DFT results

formula, symmetry, system, lab value, theory, remark, result
rhombohedral AgBiSe2, -, conduction-band electrons, -, HSE06 + SOC, -, thermopower S with 1e+18 carriers/cm³ at 600 K -70 μV/K; thermopower S with 1e+19 carriers/cm³ at 600 K -271 μV/K; thermopower S with 1e+20 carriers/cm³ at 600 K -134 μV/K; thermopower S with 1e+21 carriers/cm³ at 600 K -61 μV/K
rhombohedral B1 S1, No. 160, -, -, r2SCAN+rVV10, -, energy above the ground-state hull 10 meV/atom; E_coh 5.17 eV atom⁻¹; density ρ 2.59 g/cm³
cubic As3 Ir1, No. 204, -, -, r2SCAN + SOC, -, valence-band spin splitting 0.00 meV; valence-band spin-splitting coefficient α 0.00 eV Å; spin-orbit split-off energy of the conduction band 0.17 eV; conduction-electron spin splitting 0.00 meV; k-linear conduction-band spin-splitting coefficient 0.00 eV Å
tetragonal S5 Sn4, No. 87, -, -, r2SCAN+rVV10, -, modulus of rigidity 22.4 GPa; tensile modulus 59.0 GPa; Poisson ratio 0.32; density ρ 4.87 g/cm³; bulk modulus 54.2 GPa; AU 1.6
rhombohedral Fe1 Ni2 O6 Sn1, No. 146, -, -, r2SCAN+U, -, Fe–O nearest-neighbor distance 1.97 Å; Ni–O nearest-neighbor distance 1.99 Å; Sn–O nearest-neighbor distance 2.02 Å
SrBe3O4, P-62c, interstitial O, -, HSE06 hybrid DFT, further charges may be stable, (+1/0) level relative to the valence band maximum 0.16 eV; (+1/0) level's depth below the conduction band minimum 5.57 eV; (0/−2) level relative to the valence band maximum 2.12 eV; (0/−2) level's depth below the conduction band minimum 3.61 eV
monoclinic O2 Sc1 Se1 Y1, No. 11, Zr_Y defect, -, r2SCAN with HSE06 band edges, further charges may be stable, (+1/0) level relative to the valence band maximum 2.58 eV; (+1/0) level's depth below the conduction band minimum 0.67 eV
hexagonal In2 Pt4 Sc1 Y1, No. 187, -, -, r2SCAN meta-GGA, -, Vzz at the In nucleus 17.3 ×10²¹ V/m²; ηQ(In) 0.00; In NQCC (absolute value) 323 MHz; highest nuclear quadrupole resonance frequency of indium 53.8 MHz
tetragonal Ge2 Ir1 Mn1 Yb1, No. 119, Mössbauer signal from 193Ir nuclei, -, r2SCAN meta-GGA, -, Ir IS vs. Ir metal -0.30 mm/s
Nb2MoSn, P42/mmc, -, -, r2SCAN meta-GGA, -, SC gap 0.53 meV; spread in the pairing gap Δ 76 %; London penetration depth λL 110 nm; coherence length 68 nm; renormalized Sommerfeld coefficient γ0(1 + λep) 7.3 mJ/(K² mol of formula units); density of states at the Fermi level for both spins 0.48 per eV per atom
Li2AgBiBr6, C2, -, -, r2SCAN+rVV10, -, energy above the ground-state hull 6 meV/atom; E_coh 2.89 eV atom⁻¹; density ρ 4.98 g/cm³; formation enthalpy with spin-orbit coupling -1.062 eV atom⁻¹
NiTa2O6, P42/mnm, "(100) surface, 4.7 Å film", -, DFT (PBEsol), -, surface energy per unit area 1.19 J/m2
cubic Co1 N1, No. 216, -, -, r2SCAN meta-GGA, -, interband contribution to ε2 at 3 eV 14; interband contribution to ε2 at 5 eV 4.2
orthorhombic Ti4 V1 Zn5, No. 47, -, -, r2SCAN meta-GGA, -, mean Ti Bader volume 12.1 Å³; mean V Bader volume 13.0 Å³; mean Zn Bader volume 17.8 Å³
trigonal Ag1 Cl6 K1 Th1, No. 163, -, -, r2SCAN+rVV10, -, energy above the ground-state hull 63 meV/atom; E_coh 4.10 eV atom⁻¹; density ρ 3.51 g/cm³; formation enthalpy with spin-orbit coupling -2.067 eV atom⁻¹
tetragonal Ag1 Ir6 Ni1, No. 123, same cell size and shape as PtAgIr6, -, HSE06 hybrid DFT, -, density of states N(E) averaged over approximately EF ± 0.2 eV 0.636 states/eV per atom; spin polarisation in the vicinity of the Fermi level -29.40 %; modulus of rigidity (Hill average) 110.5 GPa; Hill-averaged Young's modulus 290.7 GPa; elastic stiffness coefficient c11 373.5 GPa; elastic stiffness coefficient c12 206.2 GPa
rhombohedral Ag1 Bi1 Te2, No. 166, -, -, HSE06 + SOC, -, undoped electrical conductivity over relaxation time along the a axis at 300 K 0.28 ×10¹⁸ per Ω m s; undoped electrical conductivity over relaxation time along the a axis at 600 K 4.3 ×10¹⁸ per Ω m s; undoped electrical conductivity over relaxation time along the a axis at 900 K 14 ×10¹⁸ per Ω m s; relaxation-time-normalized electrical conductivity of the undoped crystal parallel to the c axis at 300 K 0.29 ×10¹⁸ per Ω m s; relaxation-time-normalized electrical conductivity of the undoped crystal parallel to the c axis at 600 K 4.4 ×10¹⁸ per Ω m s; relaxation-time-normalized electrical conductivity of the undoped crystal parallel to the c axis at 900 K 14 ×10¹⁸ per Ω m s
hexagonal Cu1 Mg3 Rh2 Y3, No. 189, -, -, r2SCAN meta-GGA, -, interband contribution to ε2 at 3 eV 10; interband contribution to ε2 at 5 eV 4.3
hexagonal C2 Se1 Sn1 Ta4, No. 187, -, -, MS2, doubtful: it includes the strain energy of another functional's geometry, formation energy per atom -0.46 eV atom⁻¹
monoclinic O17 Rb4 Si4 U3, No. 12, -, -, r2SCAN+U, -, Si–O nearest-neighbor distance 1.62 Å; U–O nearest-neighbor distance 2.01 Å; Rb–O nearest-neighbor distance 2.98 Å
monoclinic Cl6 Cr1 Na1 Sc1, No. 15, -, -, r2SCAN+U+rVV10, -, n-type DOS effective mass 15 m0; effective density of states for electrons at T = 300 K 1.4e+21 cm⁻³; energy offset of the next same-spin conduction band 0.00 eV; absolute energy difference between the majority- and minority-spin conduction band edges 0.46 eV; valence-band density-of-states effective mass 15 m0; valence band effective density of states Nv at 300 K 1.5e+21 cm⁻³
hexagonal Mg3 N2, No. 194, "-2.25% equibiaxial strain in (0001), other strain components zero", unstrained Mg3 N2 (Ia-3): band gap = 2.8 eV, HSE06 hybrid DFT, -, calculated energy gap 2.72 eV
trigonal Cs1 F6 K1 P1, No. 156, -, -, MS-PBEl, -, volume per atom 20.0 Å³/atom
K2Cu3Ge5O14, P-1, -, -, r2SCAN meta-GGA, -, incompressibility 60 GPa